Computed values

| Compound | Space group | Case | Functional | Volume [Å³ per atom] | experimental value |
|---|---|---|---|---|---|
| ScBrF₂ | P4/mmm, No. 123 | - | r²SCAN | 21.4 | - |
| YCd₃ | Pm3̄m, No. 221 | - | r²SCAN | 23.7 | YCd3 (Fm-3m): volume = 25.45 Å³/atom (diffraction) |
| fcc Ni | - | no spin | r²SCAN | 10.4 | Ni (Fm-3m): volume = 10.94 Å³/atom (293 K, diffraction) |
| K₄Po₃ | R3̄m, No. 166 | - | r2SCAN+rVV10 | 45.7 | - |
| CdF₂ | P4₂/mnm, No. 136 | - | WC | 14.9 | CdF2 (Fm-3m): volume = 13.03 Å³/atom (diffraction) |
| wurtzite BP | - | - | LDA | 11.4 | BP (F-43m): volume = 11.68 Å³/atom (diffraction) |
| CaBeF₄ | I4₁/a, No. 88 | - | r²SCAN | 10.8 | - |
| MgInGaTe₄ | I4̄, No. 82 | - | r2SCAN+rVV10 | 33.9 | - |
| ordered Sn₀.₂₅Si₀.₇₅O₂ | Immm, No. 71 | - | PET-OMAD-S (machine-learned potential) | 8.9 | - |
| Hg₃Zn₃STe₅ | P3m1, No. 156 | - | PBEsol+D3(BJ) | 29.3 | - |
| LiI | Fm-3m | at 0.5 GPa | r²SCAN | 26.3 | LiI (Fm-3m) at ambient pressure: volume = 27.00 Å³/atom (diffraction) |
| rock-salt ZrN | Fm3̄m, No. 225 | +1.5% uniaxial strain along [110] | r²SCAN | 12.1 | unstrained ZrN (Fm-3m): volume = 11.99 Å³/atom (diffraction) |
| SnNbF7 | P21/m | - | r²SCAN | 13.8 | - |
| YGa₂ | P6/mmm, No. 191 | - | LDA | 19.5 | volume = 21.05 Å³/atom (diffraction) |
| LaAg₄Sb₂ | R3̄m, No. 166 | no spin | r²SCAN | 22.8 | - |
| Eu₂RuRhSi₂ | P4̄m2, No. 115 | - | PBE | 20.8 | - |
| CaZn2P2 | P-3m1 | - | PBEsol | 18.5 | volume = 19.31 Å³/atom (diffraction) |
| NpReB₄ | Pbam, No. 55 | - | PBEsol | 10.0 | - |
| 4H-GaP | - | - | r2SCAN+rVV10 | 20.1 | GaP (F-43m): volume = 20.24 Å³/atom (diffraction) |
| TiRuIrAl | F4̄3m, No. 216 | - | PET-OMAD-S (machine-learned potential) | 13.7 | - |
| Cs₂KO(NO₂) | I4cm, No. 108 | - | r2SCAN+rVV10 | 23.3 | - |
| cubic SnO₂ | Pa3̄, No. 205 | - | r²SCAN | 11.1 | SnO2 (P42/mnm): volume = 11.92 Å³/atom (diffraction) |
| KOs₂P₂ | I4/mmm, No. 139 | - | r2SCAN+rVV10 | 19.8 | - |
| Y₂Cu₆Zn₁₁ | R3̄m, No. 166 | - | r²SCAN | 14.6 | - |